With r2SCAN meta-GGA, we obtain for Mg5Zr (space group P4/mmm, No. 123) an energy above the ground-state hull of 18 meV atom⁻¹, an E_coh of 2.36 eV/atom, a Fermi-level density of states of 0.42 per eV per atom, a band-structure Sommerfeld coefficient γ_band of 5.88 mJ/(mol K²) and a ρ of 2.64 g/cc.

Calculations on ScMgRuPd (space group P4mm, No. 99) with r2SCAN meta-GGA yield an energy above the ground-state hull of 70 meV atom⁻¹, an E_coh of 4.61 eV/atom, a Fermi-level density of states of 0.45 per eV per atom, a band-structure Sommerfeld coefficient γ_band of 4.28 mJ/(mol K²) and a ρ of 7.11 g/cc.

Calculations on Li3AuS2 (space group Ibam) with r2SCAN meta-GGA yield a vib. entropy (50 K) of 19.8 J/(mol K), a vib. entropy (100 K) of 52.2 J/(mol K), a vib. entropy (200 K) of 116.4 J/(mol K), a vib. entropy (298 K) of 166.2 J/(mol K), a vib. entropy (600 K) of 263.4 J/(mol K) and a vib. entropy (1000 K) of 338.4 J/(mol K).

With r2SCAN meta-GGA, we obtain for Pd8CuAg2 (space group C2/m, No. 12) an energy above the ground-state hull of 16 meV atom⁻¹, an E_coh of 3.89 eV/atom, a Fermi-level density of states of 0.96 per eV per atom, a band-structure Sommerfeld coefficient γ_band of 25.0 mJ/(mol K²) and a ρ of 11.34 g/cc.

With PBEsol+DMFT, we obtain for TiCo2Si (space group Fm-3m, No. 225) a Sommerfeld constant of 21.344 mJ/(mol K²).

With r2SCAN+rVV10, we obtain for NaC3H2O3N3·H2O (space group P-1, No. 2) a heat capacity at 50 K and constant volume of 33 J/(mol K), a heat capacity at 100 K and constant volume of 78 J/(mol K), a heat capacity at 200 K and constant volume of 134 J/(mol K), a heat capacity at 298 K and constant volume of 174 J/(mol K), a heat capacity at 600 K and constant volume of 258 J/(mol K) and a heat capacity at 1000 K and constant volume of 309 J/(mol K).

With r2SCAN meta-GGA, we obtain for NaPdO(AsO4) (space group C2/c, No. 15) an energy above the ground-state hull of 39 meV atom⁻¹, an E_coh of 3.93 eV/atom, a Fermi-level density of states of 0.21 per eV per atom, a band-structure Sommerfeld coefficient γ_band of 3.84 mJ/(mol K²) and a ρ of 5.00 g/cc.

With r2SCAN meta-GGA, we obtain for ZrFeIrAl (space group F-43m, No. 216) a vib. entropy (50 K) of 5.6 J/(mol K), a vib. entropy (100 K) of 27.2 J/(mol K), a vib. entropy (200 K) of 73.2 J/(mol K), a vib. entropy (298 K) of 107.6 J/(mol K), a vib. entropy (600 K) of 174.0 J/(mol K) and a vib. entropy (1000 K) of 224.0 J/(mol K).

Calculations on Sr2CoCuP2 (space group P-6m2, No. 187) with r2SCAN meta-GGA yield an energy above the ground-state hull of 84 meV atom⁻¹, an E_coh of 4.00 eV/atom, a Fermi-level density of states of 0.05 per eV per atom, a band-structure Sommerfeld coefficient γ_band of 0.72 mJ/(mol K²) and a ρ of 4.79 g/cc.

With r2SCAN+rVV10, we obtain for CrTa2Te2Se4 (space group Pc, No. 7) an energy above the ground-state hull of 62 meV atom⁻¹, an E_coh of 4.72 eV/atom, a Fermi-level density of states of 0.39 per eV per atom, a band-structure Sommerfeld coefficient γ_band of 8.37 mJ/(mol K²), a ρ of 7.71 g/cc and a DFT+SOC formation energy of -0.694 eV/atom.

Calculations on Ni2TiSn (space group P63/mmc, No. 194) with r2SCAN meta-GGA yield an energy above the ground-state hull of 96 meV atom⁻¹, an E_coh of 4.70 eV/atom, a Fermi-level density of states of 0.79 per eV per atom, a band-structure Sommerfeld coefficient γ_band of 7.48 mJ/(mol K²), a ρ of 8.11 g/cc and a DFT+SOC formation energy of -0.388 eV/atom. Measurements on Ni2TiSn (Fm-3m) find a formation enthalpy of -187 kJ/mol (298 K, direct reaction calorimetry). Measurements on Ni2TiSn (AlCu2Mn type, Fm-3m) find a density of 8.35 g/cm³ (powder, X-ray density). Measurements on Ni2TiSn (Heusler, Fm-3m) find a Sommerfeld coefficient of 6.88 mJ/(mol K²).

Calculations on NiRu4 (space group I4/mmm, No. 139) with PBEsol+DMFT yield a Sommerfeld constant of 21.960 mJ/(mol K²).

With PBEsol+DMFT, we obtain for a (100)-oriented surface of Ir2Co (space group C2/m, No. 12) (9.3 Å thin film) a Sommerfeld constant of 23.709 mJ/(mol K²).

Calculations on Ti6O7 (space group P-1, No. 2) with r2SCAN+U yield an energy above the ground-state hull of 48 meV atom⁻¹, a Fermi-level density of states of 0.21 per eV per atom, a band-structure Sommerfeld coefficient γ_band of 6.4 mJ/(mol K²) and a ρ of 4.65 g/cc.

Calculations on ilmenite-type LiAsO3 with r2SCAN meta-GGA yield a heat capacity at 50 K and constant volume of 5.5 J/(mol K), a heat capacity at 100 K and constant volume of 22.5 J/(mol K), a heat capacity at 200 K and constant volume of 61.0 J/(mol K), a heat capacity at 298 K and constant volume of 85.5 J/(mol K), a heat capacity at 600 K and constant volume of 112.0 J/(mol K) and a heat capacity at 1000 K and constant volume of 120.0 J/(mol K).

With harmonic phonons (r2SCAN, with PBEsol+U's Born charges), we obtain for LiTl2CrF6 (space group Fm-3m) (element: Li) a ratio of the frequencies just above and just below the lowest phonon gap in r2SCAN (1 for a gapless spectrum) of 1.09, a r2SCAN zero-point vibrational energy of 40.8 meV atom⁻¹, a vibrational entropy S_vib at 298 K (r2SCAN) of 318 J/(mol K), a r2SCAN harmonic phonon heat capacity at 298 K of 221 J/(mol K), a centroid of the Li-projected phonon DOS calculated with r2SCAN of 196 1/cm and an average force constant of the Li atoms from the r2SCAN meta-GGA of 18 N/m.

Calculations on FeRhSb6 (space group C2/m) with r2SCAN meta-GGA yield an energy above the ground-state hull of 26 meV atom⁻¹, an E_coh of 3.37 eV/atom, a Fermi-level density of states of 0.05 per eV per atom, a band-structure Sommerfeld coefficient γ_band of 0.88 mJ/(mol K²), a ρ of 7.46 g/cc and a DFT+SOC formation energy of -0.191 eV/atom.

Calculations on amorphous Co71P21Mo8 with r2SCAN meta-GGA (remark: a learned potential made the glass) yield a vibrational entropy at 300 K of 3.37 k_B per atom and an energy of zero-point motion of 40.8 meV atom⁻¹.

Calculations on LiIrIn2 (space group Fm-3m, No. 225) with PET-MAD, by thermodynamic integration yield a m.p. (universal ML force field) of 1275 K, a ΔH_fus (uMLIP) of 90.4 kJ/mol and a ΔV/V on melting (uMLIP) of 16.5 %.

With r2SCAN meta-GGA, we obtain for Pt6Zn5In (space group Immm, No. 71) an energy above the ground-state hull of 27 meV atom⁻¹, an E_coh of 4.26 eV/atom, a Fermi-level density of states of 0.19 per eV per atom, a band-structure Sommerfeld coefficient γ_band of 5.4 mJ/(mol K²), a ρ of 15.15 g/cc and a DFT+SOC formation energy of -0.570 eV/atom.

With r2SCAN meta-GGA, we obtain for NdZn2 (space group Imma) an energy above the ground-state hull of 0.0 meV atom⁻¹, a Fermi-level density of states of 0.82 per eV per atom, a band-structure Sommerfeld coefficient γ_band of 5.82 mJ/(mol K²) and a ρ of 7.21 g/cc.

Calculations on TiW2Al5 (space group P4/mmm, No. 123) with PBEsol+DMFT yield a Sommerfeld constant of 10.752 mJ/(mol K²).

Calculations on Mo2FeNi (space group P4/mmm, No. 123) with r2SCAN meta-GGA yield an energy above the ground-state hull of 197 meV atom⁻¹, an E_coh of 5.00 eV/atom, a Fermi-level density of states of 0.71 per eV per atom, a band-structure Sommerfeld coefficient γ_band of 6.72 mJ/(mol K²) and a ρ of 9.62 g/cc.

Calculations on Ca4Bi2O (space group I4/mmm) with r2SCAN+rVV10 yield a heat capacity at 50 K and constant volume of 61.6 J/(mol K), a heat capacity at 100 K and constant volume of 114.8 J/(mol K), a heat capacity at 200 K and constant volume of 152.6 J/(mol K), a heat capacity at 298 K and constant volume of 163.8 J/(mol K), a heat capacity at 600 K and constant volume of 171.5 J/(mol K) and a heat capacity at 1000 K and constant volume of 173.6 J/(mol K).